Computed values

DFT-PBEsol run on wurtzite InSb (space group P63mc) finished: G_VRH = 19.84 GPa, Hill-averaged Young's modulus = 51.52 GPa, elastic stiffness coefficient c11 = 71.20 GPa, elastic stiffness coefficient c12 = 31.44 GPa, elastic stiffness coefficient c13 = 23.60 GPa, elastic stiffness coefficient c33 = 83.49 GPa [experiment: InSb (F-43m): shear modulus 22.1 GPa (isotropic average of measured elastic constants); InSb (zincblende, F-43m): Young's modulus 61.9 GPa (isotropic polycrystal average)]
DFT-PBEsol run on calcium iron hydride (Ca₂FeH₆) (space group Fm3̄m, #225) finished: G_VRH = 47.00 GPa, Hill-averaged Young's modulus = 113.3 GPa, elastic stiffness coefficient c11 = 139.1 GPa, elastic stiffness coefficient c12 = 26.34 GPa, elastic stiffness coefficient c44 = 41.61 GPa
PET-OMat-S (machine-learned potential) run on Sn₄Mn₄Y₃ (space group Immm, #71) finished: G_VRH = 33.63 GPa, Hill-averaged Young's modulus = 85.58 GPa, Γ-point frequency of the computational cell's topmost phonon branch = 220.0 cm-1, Voigt-Reuss-Hill Poisson ratio ν_VRH = 0.272, longitudinal sound velocity vl (polycrystalline) = 4.038 km/s, S-wave velocity of the polycrystalline material = 2.258 km/s
PET-OMat-S (machine-learned potential) run on Al₂Cu₂NiIrMo₂ (space group P4̄m2, #115) (remark: doubtful: it relaxed to a cell whose proportions differ from the given one's by over 8%) finished: G_VRH = 51.93 GPa, Hill-averaged Young's modulus = 142.5 GPa, elastic stiffness coefficient c11 = 244.1 GPa, elastic stiffness coefficient c12 = 131.0 GPa, elastic stiffness coefficient c13 = 173.1 GPa, elastic stiffness coefficient c33 = 231.5 GPa